ordered Mg₀.₈Zn₀.₂S in R3̄m by PET-MAD-S 1.6 (machine-learned potential) => V/N 17 Å³/atom
RbCdIrI₂Br₂Cl₂ in P1 by DFT-PBEsol => V/N 34 Å³/atom
HfV₄B₂ in Cmmm by DFT-r2SCAN => V/N 12 Å³/atom
monazite-type LaAsO4 in P21/c by DFT-r2SCAN => V/N 14 Å³/atom
Ge₅Se₇ in C2/m by DFT-r2SCAN => V/N 24 Å³/atom
LaY₂Fe in Pnma by DFT-r2SCAN => V/N 28 Å³/atom
AgH4WNTe4 in I-4 by r2SCAN+D3(BJ) => V/N 22 Å³/atom
Nb10Si3B3 in Fmm2 by DFT-r2SCAN => V/N 15 Å³/atom
Sr₂PdPtCd₆ in Amm2 by DFT-PBEsol => V/N 24 Å³/atom
WSTe in Cm by r2SCAN+rVV10 => V/N 22 Å³/atom
LiTlSnBr₆ in P3̄1c by r2SCAN+rVV10 => V/N 32 Å³/atom
Pb₄Ga₄GeS₁₂ in P4̄2₁c by MS2 => V/N 24 Å³/atom [lab value: volume = 23.43 Å³/atom (293 K, diffraction)]